Calculated properties

Q: What does PBEsol+DMFT give for TiFe2Ga (Fm-3m)?
A: The electronic heat capacity coefficient γ is 22.740 mJ/(mol K²).

Q: What does DFT-r2SCAN give for Hf2ZrPd4As4 (Pm)?
A: The energy above hull is 0.0 meV/atom, the cohesive energy is 5.09 eV/atom, the states at Fermi level is 0.09 per eV per atom, the unenhanced Sommerfeld coefficient is 2.3 mJ/(mol K²), the density is 9.81 g/cm³ and the formation energy with spin-orbit coupling is -0.873 eV/atom.

Task: estimate the DFT-r2SCAN result for SrBi2O6 (P-31m).
Answer: volume at 300 K 16.19 Å³/atom, density at 300 K 6.85 g/cm³, static bulk modulus 73 GPa, bulk modulus at 0 K 72 GPa, bulk modulus at 300 K 70 GPa and heat capacity at constant pressure at 300 K 180.9 J/(mol K)
Experimentally, it has a volume of 15.77 Å³/atom (diffraction).

Task: estimate the DFT-r2SCAN result for Hf2AuZn16 (R3m).
Answer: energy above hull 16 meV/atom, cohesive energy 2.25 eV/atom, states at Fermi level 0.21 per eV per atom, unenhanced Sommerfeld coefficient 9.1 mJ/(mol K²), density 9.49 g/cm³ and formation energy with spin-orbit coupling -0.157 eV/atom

Q: What does DFT-r2SCAN give for La2YNi (Cmcm)?
A: The energy above hull is 67 meV/atom, the cohesive energy is 4.28 eV/atom, the states at Fermi level is 0.88 per eV per atom, the unenhanced Sommerfeld coefficient is 8.32 mJ/(mol K²) and the density is 6.14 g/cm³.

Q: What does DFT-r2SCAN give for Au-alloyed AgIn (Au site fraction 3/10 on the Ag sublattice) (remark: it fails the test of stability)?
A: The volume change on forming from the elements is -2.32 %, the heat of formation is -0.0638 eV/atom and the energy above competing phases is 0.10 eV/atom.

Q: What does r2SCAN, quasi-harmonic to first order, at constant pressure, with the electrons' part, if any give for CoScC₂ (#129)?
A: The heat capacity at constant pressure at 300 K by r2SCAN is 73.2 J/(mol K).

Q: What does PBEsol+DMFT give for Ir₂Cr (#189)?
A: The electronic heat capacity coefficient γ is 7.851 mJ/(mol K²).

Q: What does r2SCAN, harmonic give for ZnAcAsO (#129)?
A: The ratio of the lowest phonon gap's upper edge to its lower (1 if there is no gap) by r2SCAN is 1.16, the zero-point energy by r2SCAN is 34.2 meV per atom and the vibrational entropy at 298 K by r2SCAN is 136.0 J/(mol K).

Q: What does DFT-r2SCAN give for Cu₅Y₂Ba₄O₁₄ (#8)?
A: The energy above hull is 66 meV/atom, the cohesive energy is 5.08 eV/atom, the states at Fermi level is 0.33 per eV per atom, the unenhanced Sommerfeld coefficient is 19.5 mJ/(mol K²) and the density is 6.09 g/cm³.

Task: estimate the PBEsol+DMFT result for Au₄RhSc₅ (#123) (on the lattice of Sc5RhPd4).
Answer: electronic heat capacity coefficient γ 17.44 mJ/(mol K²)

Q: What does DFT-r2SCAN give for ordered Ba₀.₅Sr₀.₃₇₅Ca₀.₁₂₅ (#12)?
A: The energy above hull is 6 meV/atom, the cohesive energy is 1.96 eV/atom, the states at Fermi level is 0.47 per eV per atom, the unenhanced Sommerfeld coefficient is 1.12 mJ/(mol K²) and the density is 2.93 g/cm³.